Computed values

Within DFT (r2SCAN), 2H-elemental silver (hcp (A3) input geometry) is found to have an atomic volume of 17 Å³ per atom. In the lab, Ag (P63/mmc) shows a volume of 17.81 Å³/atom (diffraction).
Within hybrid DFT (HSE06), Li2BaSnS4 (I-42m) is found to have a theoretical band gap of 3.6 eV. In experiments on it, the band gap is 3.07 eV (powder).